r2SCAN predicts that ScPdSb (space group P6_3mc, #186) has a spectral reflectance R(λ) at 450 nm of 51 %, a spectral reflectance R(λ) at 550 nm of 46 %, a spectral reflectance R(λ) at 633 nm of 45 % and a spectral reflectance R(λ) at 650 nm of 45 %. HSE06 predicts that RbK2Au3As2 (space group R-3m, #166) has a calculated VBM–CBM gap of 1.44 eV. PBEsol predicts that Tl2In2Br5Cl (space group P1) has a speed of sound (shear waves, polycrystal) of 0.918 km s⁻¹ and a Debye temperature from elastic wave velocities of 94.76 K. r2SCAN gives BaFeZnF6 (space group P312, #149) a magnetic moment per atom of 0.44 μB per atom. r2SCAN predicts that BaPtZn2Ge (space group I4mm, #107) has a Ba 5d partial density of states at the Fermi level per eV per Ba atom of 0.55, a Pt 5d partial density of states at the Fermi level per eV per Pt atom of 0.19, a Zn 3d partial density of states at the Fermi level per eV per Zn atom of 0.008, a Ge 4s partial density of states at the Fermi level per eV per Ge atom of 0.032 and a Ge 4p partial density of states at the Fermi level per eV per Ge atom of 0.50. r2SCAN gives Cu4Au5Zn (space group P4/mmm, #123) an imaginary part of the interband dielectric function at 3 eV of 7.3 and an imaginary part of the interband dielectric function at 5 eV of 4.7. AM05 gives a neutral missing vanadium atom in V2SnO6 (space group P-31m, #162) (pure-element reservoirs, 27-atom supercell) (remark: doubtful: it includes the strain energy of another functional's geometry) a formation energy of 3.82 eV. PBE+U gives R-phase bismuth ferrite a C33 of 134 GPa, a C44 of 33.8 GPa and a C66 of 48.0 GPa. Experimentally, BiFeO3 (R3c) has a C44 of 40 GPa (by acoustic pump-probe spectroscopy, on a single crystal). r2SCAN with HSE06 band edges gives Ta on GaP(110) (remark: this method failed a lab check: a barrier's change between two contacts on one III–V crystal; this method failed a lab check: a barrier's change between two nitrides or other such compounds on Si or Ge) a Schottky barrier to the conduction band of 1.45 eV and a Schottky barrier to the valence band of 0.78 eV. HSE06 gives NaAgGeBr4 (space group Imma, #74) a calculated smallest valence-to-conduction band separation at the same k-point of 3.34 eV and a calculated Eg^SOC of 3.13 eV. r2SCAN predicts that Na2In2S3Se (space group C2) has a harmonic average of the effective mass of holes over crystal directions of 0.685 m_0. r2SCAN gives Fe2Pt4Cu3 (space group C2/m, #12) a magnetic moment per atom of 0.86 μB per atom. optB88-vdW predicts that AuPd4 (space group I4/mmm, #139) has a wavenumber of the lowest-lying optical phonon at the Brillouin zone centre (negative if imaginary) of 93.64 cm^-1. PET-MAD-S 1.6 (machine-learned potential) gives LiCuHgPbTe4 (space group I-4, #82) a B0 of 33 GPa. r2SCAN + spin-orbit coupling predicts that electrons in BaZn3ScGaO7 (space group P63mc) has an absolute Seebeck coefficient S(T = 900 K) at doping level N = 1e+18 cm⁻³ of -503 μV/K, an absolute Seebeck coefficient S(T = 900 K) at doping level N = 1e+19 cm⁻³ of -308 μV/K and an absolute Seebeck coefficient S(T = 900 K) at doping level N = 1e+20 cm⁻³ of -134 μV/K. revTPSS gives rock-salt scandium nitride (space group Fm-3m, #225) a volume of 11.5 Å3/atom. Measurements on it find a volume of 10.94 Å³/atom (diffraction). HISS predicts that La2SeF2Cl2 (space group R-3m, #166) has a calculated VBM–CBM gap of 4.11 eV. r2SCAN+U gives Y2NiF8 (space group C2/m) a calculated VBM–CBM gap of 5.23 eV. PBEsol predicts that CsTlSnCl5Br (space group Imm2, #44) (remark: without LO-TO splitting) has a highest-frequency Γ mode without LO–TO splitting of 293 cm^-1. r2SCAN+rVV10 with HSE06 band edges predicts that a silver-on-potassium antisite in K2AgSbS4 (space group Pnn2, #34) (2a position (0, 0, 0), optimal growth conditions for forming this defect) (remark: further charges may be stable) has an E_form at the VBM (q = 0) of 0.62 eV, an E_form at the VBM (q = -1) of 2.44 eV and an E_form at the VBM (q = -2) of 4.07 eV. r2SCAN+U+rVV10 gives MgV3I8 (space group C2/m, #12) a ΔEf of -0.89 eV/atom. r2SCAN predicts that Al2VO4(OH)3 (space group C2/m) has an average Bader volume per Al atom of 3.3 Å³, an average Bader volume per V atom of 7.7 Å³, an average Bader volume per O atom of 16.7 Å³ and an average Bader volume per H atom of 2.0 Å³. r2SCAN + spin-orbit coupling gives ordered Mg2Sn0.5Ge0.5 (space group R-3m, #166) (remark: The undoped crystal's own electrons and holes change the coefficient by 10 μV/K or more up to 10¹⁹ per cm³ at 300 K, up to 10¹⁹ at 600 K and up to 10²⁰ at 900 K, and the second set's often at heavier doping and lower temperature too. Those values, of which some even have their sign reversed, hang on the gap, and on giving electrons and holes the same relaxation time. r2SCAN usually makes a gap too narrow. HSE06 gives these bands a gap of 0.13 eV) an intrinsic conductivity per unit relaxation time (σ/τ) at T = 300 K of 0.37 ×10¹⁸ per Ω m s, an intrinsic conductivity per unit relaxation time (σ/τ) at T = 600 K of 2.1 ×10¹⁸ per Ω m s and an intrinsic conductivity per unit relaxation time (σ/τ) at T = 900 K of 5.7 ×10¹⁸ per Ω m s. r2SCAN+rVV10 with HSE06 band edges predicts that substitutional vanadium on the indium site in BiInS3 (space group Pnma, #62) has a zero-phonon line for electron capture in charge state +1 of 1.37 eV, a lattice relaxation energy for electron capture by the +1 charge state of 0.73 eV, an avg. phonon energy (e⁻ capture at q = +1) of 25 meV, a lower bound on the Huang–Rhys factor S for electron capture in charge state +1 of 28.8, a classical CC-diagram barrier to nonradiative electron trapping by a defect of charge +1 of 0.14 eV and a PL peak position for radiative electron capture by the +1 charge state of 0.64 eV.